Simulation summary

Q: What does DSH+SOC give for Hf$_{3}$SeS$_{5}$ [R3]?
A: The calculated VBM–CBM gap is 1.93 eV.
When Hf3SeS5 (alloy, P-3m1) is measured, the band gap is 1.73 eV (300 K, optical absorption edge).

Task: estimate the r²SCAN+U result for YAgCr$_{2}$O$_{8}$ (yttrium silver chromium oxide) [I$\bar{4}$].
Answer: BTE-calculated LTC along the a axis at 300 K using r2SCAN+U 2.44 W/mK, b-axis κ$_{L}$ at 300 K from the phonon BTE with r2SCAN+U 2.44 W/mK, lattice thermal conductivity along the c axis at 300 K (BTE, r2SCAN+U) 1.76 W/mK, phonon thermal conductivity κ$_{ph}$ in the direction where it is highest, from the Boltzmann equation with r2SCAN+U at 300 K 2.44 W/mK, thermal-conductivity-weighted median phonon mean free path Λ$_{50}$ at 300 K (Boltzmann transport, r2SCAN with Hubbard U) 9.5 nm and r2SCAN+U BTE mean phonon thermal conductivity at 300 K neglecting phonon-isotope scattering 2.22 W/mK

Task: estimate the DFT-r2SCAN result for Sr$_{2}$AmNbO$_{6}$ (strontium americium niobium oxide) [P2$_{1}$/c].
Answer: hole mass along the b-axis 3.7 m_0, hole mass m$_{h}$ at 3 degrees from [10$\bar{1}$] 5.7 m_0 and m$_{h}$ at 22° to the (100) plane normal 7.2 m_0

Task: estimate the DFT-r2SCAN result for a (10$\bar{1}$1)-oriented surface of K$_{3}$Mn$_{2}$O$_{8}$ (potassium manganese oxide) [R$\bar{3}$m] (outermost layer K, subsurface K and O).
Answer: vacuum work function 3.18 eV

Q: What does DFT-r2SCAN give for NaCa$_{2}$Si$_{3}$O$_{8}$(OH) [P$\bar{1}$]?
A: The G is 50.0 GPa, the Young's modulus is 127 GPa, the Poisson's ratio (μ) is 0.27, the mass per unit volume is 2.88 g cm⁻³, the bulk modulus is 90.9 GPa and the universal anisotropy factor A$_{U}$ is 1.0.
When NaCa2Si3O8(OH) (P-1) is measured, the density is 2.8 g/cm³ (pectolite).

Q: What does DFT-r2SCAN give for NaCaFeReO$_{6}$ [P2$_{1}$]?
A: The net spin moment is 0.40 Bohr magnetons per atom.

Task: estimate the r²SCAN with HSE06 band edges result for interstitial O in Ca$_{5}$ZnO$_{6}$ (calcium zinc oxide) [C2/m] (at the chemical potential limit most favorable to the defect).
Answer: E$_{form}$ (E$_{F}$ at midgap) 1.87 eV

Task: estimate the DFT-r2SCAN result for KTlAgF$_{6}$ (potassium thallium silver fluoride) [C2].
Answer: net spin moment 0.11 Bohr magnetons per atom

Task: estimate the DFT-r2SCAN result for intermetallic SrBe$_{13}$ [Fm$\bar{3}$c].
Answer: highest phonon energy ħω_max 86 meV

Q: What does DFT-r2SCAN give for dinickel boride [Fddd]?
A: The interband ε$_{2}$ at 0.5 eV is 69, the interband ε$_{2}$ at 0.75 eV is 48, the interband ε$_{2}$ at 1 eV is 40, the interband ε$_{2}$ at 1.25 eV is 34, the interband ε$_{2}$ at 1.5 eV is 27 and the interband ε$_{2}$ at 2 eV is 20.

Q: What does r²SCAN+U give for Ba4SrFe5O15 [P4/mmm] (remark: has imaginary modes; may be too low, without LO-TO splitting)?
A: The ω$_{max}$ is 506 cm⁻¹.

Task: estimate the DFT-r2SCAN result for SrIrSi$_{2}$ (strontium iridium silicide) [Cmcm].
Answer: interband ε$_{2}$ at 0.5 eV 45, interband ε$_{2}$ at 0.75 eV 30, interband ε$_{2}$ at 1 eV 21, interband ε$_{2}$ at 1.25 eV 19, interband ε$_{2}$ at 1.5 eV 14 and interband ε$_{2}$ at 2 eV 9.7

Q: What does r²SCAN+U give for nickel gallate [R3m]?
A: The net spin moment is 0.00 Bohr magnetons per atom.

Task: estimate the DFT-r2SCAN result for CaPd2Ge2 [I4/mmm].
Answer: smallest germanium–germanium separation d$_{min}$ 2.50 angstrom, shortest Pd–Ge distance 2.50 angstrom and shortest Ca–Ge distance 3.29 angstrom

Task: estimate the r²SCAN+U result for MgCdMnF$_{6}$ (magnesium cadmium manganese fluoride) [P$\bar{3}$1c].
Answer: effective mass of electrons in the (001) plane 0.53 m_0 and electron m* (∥ c) 0.58 m_0

Task: estimate the DFT-r2SCAN result for Cr5Ir6Si [Immm].
Answer: ρλ product along the least favorable axis 52.0 ×10⁻¹⁶ Ω m²

Task: estimate the PBEsol+DMFT result for CaNiO2 [Pmmn] (at 2 GPa).
Answer: largest local d moment surviving at long times in the paramagnet 1.892 μB and highest instantaneous on-site magnetic moment of the d electrons 1.923 μB

Task: estimate the DFT-HSE06 result for YAg3Se3 [R-3].
Answer: ion-clamped dielectric constant 7.55, index of refraction (n) 2.75, Δn 0.191, sub-gap reflectivity R 0.218 and electronic polarisability 27.3 Å³ per formula unit

Q: What does r²SCAN with HSE06 band edges give for Sn on In's site in chalcopyrite CuInSe2 [I-42d] (in the growth that favours it most) (remark: further charges may be stable)?
A: The charge-state +1 formation energy (E$_{F}$ at the VB maximum) is -0.22 eV and the charge-state 0 formation energy (E$_{F}$ at the VB maximum) is 0.53 eV.

Q: What does DFT-r2SCAN give for intermetallic MoNi$_{5}$Pt$_{6}$ [Cmmm]?
A: The ρλ product along the least favorable axis is 12.9 ×10⁻¹⁶ Ω m² and the transport spin polarization P$_{t}$ is 13 %.

Task: estimate the DFT-r2SCAN result for Sc3NS2 [P-3m1].
Answer: width of the photon-energy range with hyperbolic dispersion 0.00 eV and mean imaginary part of the interband dielectric function from 800 to 2500 nm 18

Q: What does DFT-r2SCAN give for sodium gallate [Pna2$_{1}$]?
A: The u$_{rms}$(O) along a at 298 K is 0.102 angstrom, the b-axis RMS displacement of O at 298 K is 0.089 angstrom and the root-mean-square displacement of oxygen along the c axis at 298 K is 0.102 angstrom.

Task: estimate the PBE0 result for a substitutional Si impurity at the B site in boron nitride [F$\bar{4}$3m].
Answer: (−1/+1) thermodynamic transition level above the valence band edge 6.11 eV

Task: estimate the WC result for HfWN2 [P-6].
Answer: D(E) averaged from about 0.4 eV below to about 0.4 eV above E$_{F}$ 0.169 states/eV per atom

Q: What does DFT-PBEsol give for VIn$_{3}$O$_{6}$ (vanadium indium oxide) [R3] (ferromagnetic (10$\bar{1}$0) planes stacked antiferromagnetically)?
A: The largest single-site spin moment (m$_{max}$) is 1.658 μB and the energy relative to the ferromagnetically initialized configuration is 39.27 meV per V atom.

Q: What does rVV10 give for InGaSe2 [P3m1] (+3% shear strain between [11-20] and [0001])?
A: The frequency of the lowest Γ-point optical mode (negative values denote imaginary frequencies) is 17.10 cm⁻¹.

Q: What does DFT-HSE06 give for AgRhO$_{2}$ (silver rhodium oxide) [P6$_{3}$/mmc]?
A: The calculated VBM–CBM gap is 2.15 eV.
In the lab, AgRhO2 (R-3m) shows an optical gap of 1.7 eV (the onset of absorption, at an unstated temperature, by diffuse reflectance, on a powder in KBr).

Q: What does DFT-r2SCAN give for KAl(SeO$_{4}$)$_{2}$ [P$\bar{3}$]?
A: The splitting of the top two valence bands is 0.00 eV.

Q: What does DFT-r2SCAN give for Ca2Zn3 [Cmcm]?
A: The G is 17.0 GPa, the Young's modulus is 44.5 GPa, the Poisson's ratio (μ) is 0.31, the mass per unit volume is 3.92 g cm⁻³, the bulk modulus is 36.9 GPa and the universal anisotropy factor A$_{U}$ is 1.2.

Q: What does PET-OMat-S (machine-learned potential) give for TaNb$_{2}$CN$_{2}$ [Amm2]?
A: The frequency of the lowest Γ-point optical mode (negative values denote imaginary frequencies) is 177.8 cm⁻¹.

Q: What does DFT-r2SCAN give for Ca$_{2}$YSbO$_{6}$ [Pc]?
A: The n-type DOS effective mass is 0.52 m_0, the effective density of states at the conduction band edge at 300 K is 9.3e+18 per cm³, the spacing of the two lowest CBs is 0.12 eV, the hole effective mass is 5.0 m_0, the density of states effective mass of holes is 6.6 m_0 and the hole effective density of states (Nv) at 300 K is 4.3e+20 per cm³.

Task: estimate the r²SCAN+rVV10 result for K3TaPo2Se2 [Fmm2].
Answer: occupied Se 4p band center relative to the valence band maximum -2.12 eV